First-principles data

When unstrained PtTe (R-3m) is measured, the volume is 22.65 Å³/atom (diffraction). Within optB88-vdW, PtTe (No. 166) (+1.6% isotropic strain within the (0001) plane) is found to have a V/N of 25 A^3/atom.
V12CrSn3 (Pmmm) was studied in DFT-r2SCAN, where its largest on-site spin moment (sphere-integrated) equals 1.82 Bohr magnetons.
Within DFT-r2SCAN, Ag3Ba4Si20 clathrate is found to have a mass density of 4.11 g/cm^3, an energy relative to competing phases of 12 meV atom⁻¹, a cohesive energy per atom of 4.30 eV/atom and a total density of states (TDOS) at E_F of 0.37 per eV per atom.
Within DFT-HSE06, Te on Zn's site in ZnBeTe2 (Pmn21) is found to have an E(−/2−) - E_VBM of 1.66 eV and an E_CBM - E(−/2−) of 0.97 eV.